SnSc₂Cs₂S₆ [P-31m]
functional: GGA-PBE
cell volume per atom: 28 Å3/atom

PdTe₃Se₂ [P-3m1]
functional: r²SCAN+rVV10
frequency of the lowest-lying optic mode at the zone centre: -16 1/cm
highest Γ-point phonon frequency without LO–TO splitting: 199 1/cm

CsKS [F-43m]
functional: DFT-LDA
lowest optical-branch frequency at the BZ center (negative for an imaginary mode): 92.66 1/cm

Hg₂Ba [Imma]
functional: r²SCAN+rVV10
theoretical density: 9.84 g cm⁻³
ΔE vs. competing phases: -55 meV per atom
cohesive energy: 1.84 eV atom⁻¹
N(E_F): 0.52 per eV per atom

KNaH2 [P4/mmm], (110) surface, 12.8 Å film
functional: GGA-PBEsol
calculated VBM–CBM gap: 2.5 eV

Ga₂AlN₃ [Imm2], (100) facet, thickness t = 7.9 Å
functional: HSE06@PBE
calculated E_g^dir: 3.202 eV
experimental value: Ga2AlN3 (alloy, P63mc): band gap 4.09 eV (film, photoluminescence peak)

FeB-type zirconium monogermanide, (100) facet, thickness t = 14.0 Å
functional: GGA-PBE
electron work function: 2.7 eV

BP [P-6m2]
functional: r2SCAN meta-GGA
theoretical density: 3.342 g cm⁻³
average nearest-neighbour interatomic distance: 2.183 Å
unit cell dimension a: 3.022 Å
cell parameter along the c axis: 2.625 Å
minimum nearest-neighbour distance for B: 2.183 Å
experimental value: BP (zincblende, F-43m): density 2.94 g/cm³

CrMgLa₂O₆ [P2₁/c]
functional: GGA-PBE
maximum on-site magnetic moment: 1.64 Bohr magnetons
magnetic polarization J: 0.19 T
Fermi-level spin polarization magnitude: 100 %
energy of the lowest non-ferromagnetic order relative to the ferromagnetic state: 17 meV per magnetic atom

Ta₂SrS₄ [Imm2], temperature: 300
functional: Boltzmann equation in PET-MAD (on a structure that the potential relaxed and DFT didn't)
MFP below which phonons contribute 50% of κ_lat at room temperature (ML potential, BTE): 67.2 nm

ordered AlP₀.₅As₀.₅ [P-4m2], +4.5% equibiaxial strain in (001)
functional: RPBE
calculated E_g^dir: 1.240 eV

Hf3Zr3NiTe2 [Amm2]
functional: r2SCAN meta-GGA
theoretical density: 9.95 g cm⁻³
ΔE vs. competing phases: 36 meV per atom
cohesive energy: 5.64 eV atom⁻¹
N(E_F): 0.45 per eV per atom

In₃Mn₃Li₄O₁₂ [F222]
functional: PBE+U
highest spin magnetic moment among all atomic sites: 3.720 Bohr magnetons

Cd₄KP₃ [R-3m]
functional: r2SCAN meta-GGA
electron density-of-states effective mass: 0.10 m₀
smallest principal value of the conduction-band effective mass tensor: 0.07 m₀
m*_e along the heaviest axis: 0.33 m₀
vertical energy gap from the conduction band edge to the next band up: 0.78 eV
hole DOS mass: 0.96 m₀
smallest principal effective mass of holes: 0.35 m₀

EuSO₄ (europium(II) sulfate) [P2₁/m]
functional: r2SCAN meta-GGA
theoretical density: 5.30 g cm⁻³
ΔE vs. competing phases: 35 meV per atom
cohesive energy: 5.07 eV atom⁻¹
experimental value: EuSO4 (BaSO4 type, Pnma): density 5.38 g/cm³ (X-ray diffraction)

LuTaN2 [P63/mmc]
functional: HSE06 hybrid DFT
calculated VBM–CBM gap: 0.2 eV

RbBe₂(BO₃)F₂ (RBBF) [R32]
functional: at 0 K, r²SCAN
maximum clamped Pockels coefficient r^S: 0.48 pm/V
maximum clamped n³r/ε (ε along the applied field): 0.33 pm/V
constant-strain EO figure of merit n³r in the most favorable direction: 1.6 pm/V

AlCu₄V [F-43m]
functional: r2SCAN meta-GGA
maximum on-site magnetic moment: 2.39 Bohr magnetons
magnetic polarization J: 0.00 T
Fermi-level spin polarization magnitude: 0.0 %
energy of the lowest non-ferromagnetic order relative to the ferromagnetic state: -18 meV per magnetic atom

NiBa₂LiN₂ [Pmmm]
functional: r2SCAN meta-GGA
calculated VBM–CBM gap: 0.0 eV

Cu₈KSe₈ [Cmmm]
functional: r2SCAN meta-GGA
formation energy: -0.3 eV atom⁻¹

Ru₂Mg [Fd-3m], same cell size and shape as MgCu₂
functional: GGA-PBEsol
average nearest-neighbour interatomic distance: 2.593 Å
average nearest-neighbor distance at the 6-coordinate Ru site: 2.452 Å

PdHfF6 [R-3]
functional: r2SCAN meta-GGA
formation energy: -3.0 eV atom⁻¹

Zr6Co16Ge7 [Fm-3m]
functional: r2SCAN meta-GGA
calculated VBM–CBM gap: 0.0 eV

CoCuNiSn [F-43m]
functional: GGA-PBEsol
lowest optical-branch frequency at the BZ center (negative for an imaginary mode): 158.9 1/cm